Computed values

Ba2CaWO6 in I4/m, Ca vacancy, in the growth that favours it most | r2SCAN with HSE06 band edges | formation energy with Fermi level in mid gap: 1.09 eV
L12 Ir3U | HSE06 | volume: 16.0 Å³ per atom [expt.: volume 16.28 Å³/atom (diffraction)]
Cu2Sc2S2TeSe in #8 | r²SCAN | energy of formation: -1.30 eV per atom
CaNiC2 in Amm2 | PET-OMAD-S (machine-learned potential) | bulk modulus: 123 GPa
InPt5 in #65 | r²SCAN | mean Bader charge (Pt): -0.23 e | mean Bader charge (In): 1.17 e
NiCo8S8 in Fm-3m | r²SCAN | absorption of a small sphere in water (400 to 700 nm): 19 μm²/μm³ | absorption of a small sphere in water (700 to 1350 nm): 4.8 μm²/μm³
Pt2NbCd in #123 | PET-OMAD-S (machine-learned potential) | shear modulus (Hill average): 60.66 GPa | Young's modulus (Hill average): 162.0 GPa | elastic constant C11: 244.7 GPa | elastic constant C12: 103.8 GPa | elastic constant C13: 137.6 GPa | elastic constant C33: 227.4 GPa
Nd2Te4O11 in C2/c | r²SCAN | lattice thermal conductivity along a at 300 K by the Boltzmann equation in r2SCAN: 2.57 W/(m K) | lattice thermal conductivity along b at 300 K by the Boltzmann equation in r2SCAN: 2.02 W/(m K) | lattice thermal conductivity along c at 300 K by the Boltzmann equation in r2SCAN: 1.96 W/(m K) | free path beyond which half of the heat is carried at 300 K by the Boltzmann equation in r2SCAN: 29.7 nm | mean lattice thermal conductivity with one isotope of each element at 300 K by the Boltzmann equation in r2SCAN: 2.04 W/(m K) | share of the heat-carrying phonons' scattering that is by four-phonon collisions at 300 K by the Boltzmann equation in r2SCAN: 11.1 %
SrSnC in Cmce | r²SCAN | density: 4.68 g/cm³ | energy above competing phases: 61 meV/atom | cohesive energy: 4.69 eV/atom | states at Fermi level: 0.32 per eV per atom
BaSeO3 in Pnma | r²SCAN | strongest infrared line: 708 cm-1 | strongest infrared line's intensity: 633 km/mol | total infrared intensity: 2181 km/mol | highest polar longitudinal frequency: 812 cm-1
Na23AgC12N24 in #8 | HSE06 | calculated band gap with spin-orbit coupling: 3.98 eV
LiTi2O4 in P2/m | r2SCAN+U | density: 3.69 g/cm³
Al4Sb2O9 in #55 | r²SCAN | elastic constant (C44): 95.8 GPa | elastic constant (C55): 72.2 GPa | elastic constant (C66): 103 GPa
ZnSr2O3 in #164 | HSE06 | calculated band gap: 4.01 eV
Sn2Ta in #70, (010) surface, thickness t = 9.8 Å | PBEsol | work function: 4.02 eV
GaFe6B2 in #71 | r²SCAN | shear modulus: 85 GPa
BiPdCa in #216 | PBEsol | volume: 25.0 Å³ per atom
CaCu6As4 in I4/mmm | r²SCAN | energy of formation: -0.26 eV per atom
Zn3NiHf2 in #25 | r²SCAN | resistivity times mean free path along worst axis: 21.9 ×10⁻¹⁶ Ω m²
CdAg2SiTe2Se2 in #5 | r2SCAN and r2SCAN+rVV10 | highest polar longitudinal frequency: 413 cm-1
Sr2B2O5 in P-1 | r²SCAN | electrons per atom (filled shells, B 2p): 1.1 | band centre from the valence band top (filled shells, B 2p): -4.01 eV | electrons per atom (filled shells, O 2p): 5.1 | band centre from the valence band top (filled shells, O 2p): -2.28 eV
RuCePO in #129 | r²SCAN | states at the Fermi level per eV per atom of its element (Ce 5d): 0.12 | states at the Fermi level per eV per atom of its element (Ce 4f): 1.90 | states at the Fermi level per eV per atom of its element (Ru 4d): 0.34 | states at the Fermi level per eV per atom of its element (P 3p): 0.094 | states at the Fermi level per eV per atom of its element (O 2p): 0.032
Rb2RhI6O18 in #148 | r²SCAN | electron density of states mass: 19 m_e | effective density of conduction states at 300 K: 2.1e+21 per cm³ | distance to the next conduction band of its spin: 2.18 eV | hole mass: 35 m_e | hole density of states mass: 19 m_e | effective density of valence states at 300 K: 2.1e+21 per cm³
Np2AsN2 in #164 | r²SCAN | states at the Fermi level: 0.58 per eV per atom